Experimental results

composition, source, unit cell volume [Å³]
"YAlGe (Cmcm, Z = 4, diffraction)", measured, 244
"BSbC48F40 (I-4, 180 atoms per cell, 110 K, diffraction)", measured, 2320
"Na5H13C4P2O16 (C2/c, 160 atoms per cell, diffraction)", measured, 1620
"LuBO3 (calcite type, R-3c, hexagonal axes, Z = 6)", measured, 339